First-principles data

Task: estimate the r2SCAN result for cubic Co₂Nb₃Si [Fd-3m].
Answer: computed band gap 0.00 eV

Q: What does r2SCAN give for trigonal AlCu₆Y₂ [P-3m1]?
A: The nearest-neighbour Cu–Cu distance is 2.46 Å, the minimum copper–aluminum bond distance d_min is 2.55 Å and the minimum yttrium–copper bond distance d_min is 2.90 Å.

Q: What does HSE06 give for substitutional Au on the Cd site in orthorhombic ZnCd₂Se₃ [Imm2] (1 in every 10 substituted)?
A: The computed largest energy gap near the Fermi level is 1.280 eV and the computed highest occupied to lowest unoccupied eigenvalue gap is 0.000 eV.
When undoped ZnCd2Se3 (alloy, P63mc) is measured, the band gap is 1.99 eV (295 K, photoluminescence).

Q: What does HSE06 give for Ru2Pt4CoCu [C222]?
A: The DOS within ~0.2 eV of EF is 0.470 states/eV per atom, the spin polarization ratio near the Fermi energy is -14.91 % and the maximum local spin moment is 2.366 μB.

Q: What does r2SCAN+rVV10 give for tetragonal MoCoNiS₄ [I-42d]?
A: The density ρ is 5.25 g/cc, the formation energy ΔEcp relative to the most competing phases is 39 meV/atom, the energy of cohesion is 4.71 eV atom⁻¹ and the DOS(EF) is 0.37 per eV per atom.

Task: estimate the r2SCAN result for monoclinic AgGeIrO₆ [C2/c].
Answer: bulk modulus 113 GPa

Task: estimate the r2SCAN+rVV10 result for rhombohedral La₈As₃Se₄S [R-3m].
Answer: energy width ΔE of the hyperbolic window 0.00 eV and ⟨ε2^inter⟩ (800–2500 nm) 2.4

Task: estimate the r2SCAN+rVV10 result for Na3ThPu2Se6 [C2/m].
Answer: DOS at the Fermi level (SOC included) 0.68 per eV per atom

Task: estimate the r2SCAN shifted to the HSE06 gap result for monoclinic TbLi₂SbSe₄ [P2/m].
Answer: refractive index in the long-wavelength limit 3.02, electronic part of the relative permittivity (εel) 9.12, refractive index n (λ = 589 nm) 3.59, birefringence Δn at long wavelengths 0.197, optical birefringence at 589 nm 0.435 and direct absorption edge (α = 1 μm⁻¹) 2.17 eV

Q: What does r2SCAN+U give for the (11-20) surface plane of rhombohedral CoAgF₃ [R-3c] (terminated by 2 F, with F beneath, from the bulk band edges)?
A: The VBM depth below vacuum is 6.52 eV.

Q: What does r2SCAN+rVV10 give for hexagonal BiPdSr [P-6m2]?
A: The σ_abs/V for a small spherical nanoparticle in water at λ = 400–700 nm is 14 μm²/μm³ and the σ_abs/V for a small spherical nanoparticle in water at λ = 700–1350 nm is 20 μm²/μm³.

Q: What does r2SCAN give for orthorhombic Ti₂O₃ [Fddd] (remark: the magnetic order is undecided)?
A: The largest atom-resolved magnetic moment is 0.37 μB, the volume magnetization μ0M is 0.15 T, the magnitude of the spin polarization at the Fermi level is 12 % and the energy advantage of parallel spin alignment over the best alternative arrangement is 1 meV per magnetic atom.

Task: estimate the HSE06 with spin–orbit coupling result for monoclinic Bi₃Ba₄SbO₁₂ [C2/m].
Answer: σ/τ in the direction of maximum conductivity at zero doping and T = 900 K 0.0034 ×10¹⁸ per Ω m s, electrical conductivity divided by relaxation time (undoped, second-best conducting axis, 900 K) 0.0032 ×10¹⁸ per Ω m s and σ3/τ (undoped, 900 K) 0.0025 ×10¹⁸ per Ω m s

Task: estimate the HSE06+D3(BJ) result for AlSF [P-1].
Answer: computed band gap 5.10 eV

Q: What does r2SCAN give for pyrite-type MgSe₂?
A: The electronic part of the relative permittivity (εel) is 6.48.

Q: What does r2SCAN+rVV10 give for YNiSb (110) with a CoSn (0001) overlayer (remark: this method failed a lab check: work of separation)?
A: The work of separation per unit area is 2.46 J/m².

Q: What does r2SCAN give for CaRh2GaGe [P4/nmm]?
A: The G is 40.0 GPa, the Young's modulus (Y) is 108 GPa, the Poisson's ratio ν is 0.36, the density ρ is 7.25 g/cc, the bulk modulus is 125 GPa and the AU is 0.22.

Task: estimate the r2SCAN result for orthorhombic SnAgGeS₄ [Imma].
Answer: density of states at the Fermi energy 0.40 per eV per atom

Task: estimate the r2SCAN+rVV10 with HSE06 band edges result for interstitial Se in Zn2TeSe [R3m] (in the growth that favours it most).
Answer: formation energy in the +2 charge state with the Fermi level at the valence band maximum 3.00 eV, formation energy in the 0 charge state with the Fermi level at the valence band maximum 2.38 eV, formation energy in the -1 charge state with the Fermi level at the valence band maximum 4.33 eV and formation energy in the -2 charge state with the Fermi level at the valence band maximum 5.94 eV

Task: estimate the r2SCAN result for orthorhombic AlZnON [Pmc2₁].
Answer: coefficient of thermal expansion (CTE) in the a direction at 300 K 3.3 10⁻⁶/K, αb (300 K) 7.9 10⁻⁶/K and lattice thermal expansion coefficient (1/c)(dc/dT) at 300 K 3.9 10⁻⁶/K

Task: estimate the r2SCAN result for hexagonal Na₃As [P6₃/mmc].
Answer: average partial charge on sodium by Bader partitioning 0.77 e and average partial charge on arsenic by Bader partitioning -2.32 e

Q: What does PBEsol give for the (120) surface plane of tetragonal Ti₅Te₄ [I4/m]?
A: The surface energy per unit area is 0.72 J/m².

Task: estimate the r2SCAN+rVV10 shifted to the HSE06 gap result for Rb2EuMgSb2 [P-4m2].
Answer: refractive index perpendicular to the c axis at 589 nm 2.88 and refractive index at 589 nm for light polarized along c 2.71

Q: What does r2SCAN give for tetragonal CuCa₂O₂Cl₂ [I4/mmm]?
A: The frequency of the highest phonon mode is 669 cm^-1, the highest LO phonon frequency at Γ is 669 cm^-1, the DOS-weighted average phonon frequency ωav is 235 cm^-1, the first-moment Debye temperature is 451 K, the maximum phonon gap is 17 cm^-1 and the ZPE is 43.7 meV/atom.

Q: What does HSE06 with spin–orbit coupling give for LaSiP3 [P21/c]?
A: The 900 K undoped thermopower along the axis of second-highest σ is -390 μV K⁻¹ and the undoped Seebeck coefficient along the third-best conducting direction at 900 K is -560 μV K⁻¹.

Q: What does r2SCAN give for hexagonal ZnMg₈N₆ [P6₃/mcm] (calculated at 600 K)?
A: The CV/V is 3.09 MJ/(m³ K) and the cubic force at classical thermal amplitudes (% of harmonic) is 22.

Task: estimate the r2SCAN result for ErFeZn2 [P-3m1].
Answer: E_form -0.26 eV atom⁻¹

Q: What does HSE06 give for Na2MnSnCl6 [R3] (on the lattice of Na2MnSnBr6)?
A: The maximum local spin moment is 4.607 μB.

Q: What does r2SCAN give for ScGa2 [Imma]?
A: The 3d-projected electron count per Sc site in the occupied bands is 1.9, the EF-referenced center of mass of the occupied Sc 3d partial DOS is -1.66 eV, the 4s-projected electron count per Ga site in the occupied bands is 1.0, the EF-referenced center of mass of the occupied Ga 4s partial DOS is -7.06 eV, the 4p-projected electron count per Ga site in the occupied bands is 2.3 and the EF-referenced center of mass of the occupied Ga 4p partial DOS is -3.46 eV.

Q: What does r2SCAN give for orthorhombic Ca₂BN₂H [Pnma]?
A: The magnetization M is 0.00 μ_B/atom.

Q: What does r2SCAN give for monoclinic CuAgBaSiSe₄ [Cc]?
A: The computed band gap is 1.73 eV.

Task: estimate the r2SCAN with spin–orbit coupling result for orthorhombic WYC₂ [Pnma] (remark: The undoped crystal's own electrons and holes change the coefficient by 10 μV/K or more up to 10²¹ per cm³ at 300 K, up to 10²¹ at 600 K and up to 10²¹ at 900 K, and the second set's often at heavier doping and lower temperature too. Those values, of which some even have their sign reversed, hang on the overlap, and on giving electrons and holes the same relaxation time. r2SCAN can close a real gap. HSE06 gives these bands no gap).
Answer: ratio of a-axis electrical conductivity to relaxation time at 300 K without doping 100 ×10¹⁸ per Ω m s, ratio of a-axis electrical conductivity to relaxation time at 600 K without doping 97 ×10¹⁸ per Ω m s, ratio of a-axis electrical conductivity to relaxation time at 900 K without doping 95 ×10¹⁸ per Ω m s, σb/τ (undoped, 300 K) 270 ×10¹⁸ per Ω m s, σb/τ (undoped, 600 K) 270 ×10¹⁸ per Ω m s and σb/τ (undoped, 900 K) 270 ×10¹⁸ per Ω m s